LDA gives PbSnTe2 (space group R3m) ([1-100] axis strained by +2.4%, remaining dimensions unchanged) (remark: without LO-TO splitting) a highest-frequency Γ mode without LO–TO splitting of 137 cm^-1. Measurements on unstrained Pb0.5Sn0.5Te (alloy, cubic rocksalt, Fm-3m) find a highest zone-centre phonon of 41.13 cm⁻¹ (300 K, inelastic neutron scattering).
r2SCAN+rVV10 gives zinc-blende GeSi (space group F-43m) a calculated VBM–CBM gap of 0.72 eV. In the lab, Si0.5Ge0.5 (alloy, amorphous) shows an optical gap of 1.45 eV (film, hydrogenated a-Si,Ge:H, about 50 at.% Ge, glow discharge, Tauc plot).
r2SCAN gives TiCuAu (space group I4mm) a distance between the nearest titanium and copper atoms of 2.69 Å and a distance between the nearest copper and gold atoms of 2.70 Å.
a dielectric-dependent hybrid + SOC gives a β-Ga2O3/β-AlxIn1−xGaO3 (x = 0.5) heterostructure (substrate: β-Ga2O3(001)) a CBO (β-Al0.5In0.5GaO3 relative to β-Ga2O3) of -0.059 eV, a calculated band gap of β-Ga2O3 of 5.041 eV and a calculated band gap of β-Al0.5In0.5GaO3 of 4.815 eV.
spin-polarised G0W0 from HSE06 (with r2SCAN+U's spin-orbit coupling added) predicts that MgNi2O4 (space group I41/amd) has a CBM spin splitting (G0W0+SOC, HSE06 starting point) of 0.61 eV, a SOC-corrected G₀W₀ bandgap (HSE06 starting point) of 2.21 eV and an offset of the lowest unoccupied d level above the conduction band edge from HSE06-based G₀W₀ including spin-orbit coupling of 0.00 eV.
r2SCAN predicts that HfZr2Ni4Sb4 (space group I-42m) (at 300 K) has a third- to second-order force ratio F_3/F_2 in percent at classical thermal displacements of 13, a percent 4-phonon contribution to τ⁻¹ of heat-carrying phonons of 3 and a percentage of lattice thermal conductivity from wave-like tunnelling of 2.
r2SCAN predicts that Zr4AuInC2 (space group P-6m2) has a real part of the dielectric constant at a wavelength of 633 nm of 2.9 and an imaginary part of the dielectric function at 633 nm of 16.
r2SCAN predicts that the (110) face of grossite (calcium dialuminate) (outermost layer O, subsurface Al) has a specific surface energy of 1.62 J/m^2.
r2SCAN+rVV10 gives the trigonal silicon nitride (10-10)/SiGe(110) interface a work of separation (WoS) of 2.58 J/m^2, a smallest cross-interface atomic separation of 1.77 Å and an interface dipole potential step ΔV of 1.12 eV.
HSE06 predicts that Mg2TeI2 (space group R-3m) has a calculated VBM–CBM gap of 2.32 eV.
r2SCAN gives CaPb3F8 (space group Pm-3m) a G_VRH of 28.54 GPa, a Young's modulus E in the Hill approximation of 76.58 GPa, a highest Γ-point phonon frequency of the simulation cell of 352.0 cm^-1, a mixing energy relative to CaF2 and PbF2 in the Fm-3m structure of 12.80 meV atom⁻¹, a Voigt-Reuss-Hill Poisson ratio ν_VRH of 0.341 and a longitudinal wave velocity of the polycrystalline aggregate of 4.142 km s⁻¹.
r2SCAN predicts that the (010) face of Ir4ZnB3 (space group Pmmm) (outermost layer Ir2ZnB2, subsurface Ir2B) has a vacuum work function of 4.68 eV.